DFT results

With r2SCAN+rVV10 with HSE06 band edges, we obtain for P63mc InN(11-20) on P63/mmc InGaO3(11-20) a barrier height for holes going from InN to InGaO3 of 1.36 eV and a barrier height for electrons going from InGaO3 to InN of -1.25 eV.
With PET-OMat-S (machine-learned potential), we obtain for Sc2RbCl7 (No. 65) (biaxially strained by +3% in the (001) plane) an elastic strain energy of 12.31 meV atom⁻¹ and an average in-plane normal stress (+ tensile, − compressive) of 2.276 GPa.
Calculations on NpFr2O4 (No. 139) with r2SCAN shifted to the HSE06 gap yield a long-wavelength refractive index of 1.97, an electronic dielectric constant of 3.88, an index of refraction at 589 nm of 2.03, a long-wavelength refractive-index anisotropy of 0.000, a refractive-index anisotropy at 589 nm of 0.028 and an Abbe number of 23.
Calculations on Al4In2As5P (No. 156) with PET-MAD-S 1.6 (machine-learned potential) yield a volume of 24 Å³ per atom.
Calculations on La2YAl3 (Cmmm) with r²SCAN yield a free-carrier plasma frequency of 3.13 eV, a root-mean-square Fermi velocity of 5.41 ×10⁵ m/s, a ρλ of 29.5 ×10⁻¹⁶ Ω m², a minimum plasma frequency of 2.88 eV, a highest plasma frequency ωp in any direction of 3.30 eV and a ρλ product along the best axis of 26.7 ×10⁻¹⁶ Ω m².
With r²SCAN, we obtain for CaZn6Ge2 (P4/mmm) a λ_dip (reflectance) of 560 nm and a reflectivity at the dip wavelength of 59 %.
Calculations on TiVCu4Al2 (P4/mmm) with r²SCAN (remark: With all its spins parallel, the crystal lies 42 meV per spin above this order in r2SCAN, which is far more than in the model. So its spins don't follow the model, and none of these values can be relied on) yield a magnon band width of 206 meV.
Calculations on PtTiS3Te (No. 156) with LAK (remark: doubtful: it includes the strain energy of another functional's geometry) yield an E_form of -0.9 eV/atom.
Calculations on Mn2Bi2O7 (No. 227) with r2SCAN+U yield a maximum local moment m_max of 2.69 μB, a μ0M of 0.00 T and an energy by which FM order is favored over the best competing order of -6 meV per magnetic atom.
Calculations on Ti2NbO6 (I41/amd) with r²SCAN yield a net spin moment of 0.0 Bohr magnetons per atom.
With PBEsol, we obtain for a neutral vacancy on the Ge sublattice (VGe) in CoHfGe (No. 129) (pure-element reservoirs, 24-atom supercell) a formation energy E_f of 3.5 eV.
Calculations on Ca2Ir4GeP3 (P-4m2) with r²SCAN yield a free-carrier plasma frequency of 3.70 eV, a root-mean-square Fermi velocity of 5.42 ×10⁵ m/s, a ρλ of 20.0 ×10⁻¹⁶ Ω m², a minimum plasma frequency of 1.84 eV, a highest plasma frequency ωp in any direction of 4.35 eV and a ρλ product along the best axis of 14.5 ×10⁻¹⁶ Ω m².
Calculations on AlGaPd2Mg4 (No. 187) with PBEsol yield an E_form of -0.5 eV/atom.
Calculations on Ga2CuO4 (No. 141) with r²SCAN yield a Pugh ratio (K/G) of 2.55, a compressional wave velocity of 6.76 km/s, a transverse acoustic velocity of 3.43 km/s, an average sound velocity of 3.84 km/s, a Debye characteristic temperature of 528 K and a minimum lattice thermal conductivity of 1.6 W/mK.
With strained cells' stresses (r2SCAN+rVV10), we obtain for CdHg2S3 (No. 9) an AMSET input longitudinal modulus of 81 GPa.
Calculations on UNaCs2Br6 (No. 225) with r2SCAN+U yield a calculated direct gap Eg^dir of 2.53 eV and a calculated Eg (with SOC) of 2.18 eV.
Calculations on Al2Ag3Ba (No. 191) with r²SCAN yield a net spin moment of 0.0 Bohr magnetons per atom.
Calculations on Co3(AsO4)2 (P-1) with r2SCAN+U yield a volume of 12 Å³ per atom.
With r2SCAN+rVV10, we obtain for Pt2CoTe6 (No. 12) an E_form of -0.3 eV/atom.
Calculations on C on the O site (CO) in Bi2Si3O9 (No. 176) (on the 12i (0.08, 0.66, 0.61) site) with HSE06 yield a trap level Et − Ev (1+/1-) of 2.50 eV, a trap depth Ec − Et (1+/1-) of 2.58 eV, a trap level Et − Ev (1-/2-) of 3.54 eV and a trap depth Ec − Et (1-/2-) of 1.54 eV.
Experiment gives unstrained NbLaO4 (monoclinic fergusonite, C2/c) a band gap of 4.35 eV (powder, UV-vis diffuse reflectance). Calculations on fergusonite NbLaO4 (No. 15) (biaxially strained by -2% in the (010) plane) with r2SCANh yield a calculated lowest direct band-gap energy E_dir of 5.293 eV.
With r²SCAN, we obtain for ZnBi2O6 (No. 136) a Vzz at the Bi nucleus of -12.8 ×10²¹ V/m², an electric field gradient asymmetry η at the bismuth nucleus of 0.79, an unsigned quadrupole coupling constant (QCC) of Bi of 130 MHz, a highest-frequency Bi NQR line of 20.6 MHz, a Vzz at the Zn nucleus of 1.72 ×10²¹ V/m² and an electric field gradient asymmetry η at the zinc nucleus of 0.37.
With r²SCAN, we obtain for Ta9Pt2S6 (No. 189) a N(EF) including spin-orbit coupling of 0.37 per eV per atom and a binding energy per atom relative to free atoms (SOC included) of 6.48 eV/atom.
With HSE06, we obtain for ordered HfS1.5Te0.5 (No. 156) a DOS near EF (about ±0.2 eV) of 0.135 states/eV per atom.
With r²SCAN, we obtain for La2OS2 (Pnma) (at 600 K) an upper cut-off frequency enclosing 50% of the integrated spectral thermal conductivity κ(ω) of 42 1/cm and an upper cut-off frequency enclosing 90% of the integrated spectral thermal conductivity κ(ω) of 117 1/cm.
Calculations on BiInNa2Cl6 (No. 146) with MN15-L yield a conduction-band effective mass of 1.13 m_e.
Calculations on RuIr2Ba (No. 160) (in the unit cell of BaIr2Ni) with MACE-MPA-0 (machine-learned potential) yield a softest optical mode frequency at q = 0 (negative if unstable) of 32.33 1/cm.
Calculations on MnPbAg2F8 (No. 10) with HSE06 yield a calculated direct gap Eg^dir of 2.31 eV and a calculated Eg (with SOC) of 2.17 eV.
As measured, Ca3As2O8 (R3c) has a formation enthalpy of -3330.5 kJ/mol (298 K). Calculations on Ca3As2O8 (No. 12) with r²SCAN yield an E_form of -2.4 eV/atom.
With r2SCAN+rVV10, we obtain for Au2BaSiTe4 (No. 23) a calculated smallest same-k valence-to-conduction gap with SOC of 0.23 eV.
Calculations on Pt3Sr2Si5 (No. 72) with r²SCAN yield a Sr 4d partial density of states at the Fermi level per eV per Sr atom of 0.26, a Pt 5d partial density of states at the Fermi level per eV per Pt atom of 0.17 and a Si 3p partial density of states at the Fermi level per eV per Si atom of 0.27.
With derived from the RPA on formation and cohesion (on r2SCAN's orbitals), we obtain for orthorhombic ZrCaO3 a RPA-calculated energy of formation per atom of oxygen of -5.95 eV.